{"formula": "La₇SbBr₁₂", "sg": "R-3", "xc": "r²SCAN+rVV10", "nearest neighbours (La–Sb) [Å]": 3.00, "nearest neighbours (La–Br) [Å]": 3.04}
{"formula": "ordered Ta₀.₅Nb₁.₅Ga", "sg": "Amm2", "xc": "r2SCAN", "density [g/cm³]": 9.708, "mean distance to the nearest neighbour [Å]": 2.818, "lattice constant a [Å]": 4.848, "lattice constant b [Å]": 4.846, "lattice constant c [Å]": 8.724, "mean distance from Nb to its 10 nearest neighbours [Å]": 2.844}
{"formula": "Ti₃Sb", "sg": "I4/mcm", "xc": "r2SCAN", "volume [Å³ per atom]": 18.2, "experimental value": "Ti3Sb (Pm-3n): volume = 17.76 Å³/atom (diffraction)"}
{"formula": "YIrGa", "sg": "Pnma", "xc": "r2SCAN", "elastic constant (C11) [GPa]": 178, "elastic constant (C12) [GPa]": 103, "elastic constant (C13) [GPa]": 91.5, "elastic constant (C22) [GPa]": 186, "elastic constant (C23) [GPa]": 131, "elastic constant (C33) [GPa]": 195}
{"formula": "SnGe₂Se₂Te(0 1 0) slab", "sg": "Cmc2₁", "case": "thickness t = 9.1 Å", "xc": "HSE06", "surface energy [J/m²]": 0.11}
{"formula": "K₃YNp₂S₆", "sg": "C2/m", "xc": "r²SCAN+rVV10 shifted to the HSE06 gap", "refractive index at 589 nm (perpendicular to the ab plane)": 2.20, "refractive index at 589 nm (along a)": 2.85, "refractive index at 589 nm (along b)": 2.88}
{"formula": "MgRh₂IrO₆", "sg": "R3", "xc": "r2SCAN", "bulk modulus [GPa]": 219}
{"formula": "BaSr₂Al₅", "sg": "P6₃/mmc", "xc": "r2SCAN", "wavelength (dip in reflectance) [nm]": 390, "reflectance (dip in reflectance) [%]": 49}
{"formula": "SrMgSn₂", "sg": "Pnma", "xc": "r2SCAN", "volume [Å³ per atom]": 29.9}
{"formula": "ordered Ba₀.₅Sr₀.₅ZnGa", "sg": "P-3m1", "xc": "r2SCAN", "states at the Fermi level per eV per atom of its element (Ba 5d)": 0.40, "states at the Fermi level per eV per atom of its element (Sr 4d)": 0.35, "states at the Fermi level per eV per atom of its element (Zn 3d)": 0.011, "states at the Fermi level per eV per atom of its element (Ga 4s)": 0.017, "states at the Fermi level per eV per atom of its element (Ga 4p)": 0.85}
{"formula": "InSbSeTe₂", "sg": "C2/m", "case": "[010] axis strained uniaxially by +2%", "xc": "r²SCAN+D3(BJ)", "lowest optical phonon at the zone centre (negative if imaginary) [cm⁻¹]": 38.91}
{"formula": "cubic CuCl(110) grown on orthorhombic AlGaN₂(100) [wurtzite (11-20)], coincidence cell 2", "xc": "r²SCAN+rVV10", "work of separation [J/m²]": 1.09, "shortest distance across [Å]": 1.85, "interface dipole [eV]": -0.00964}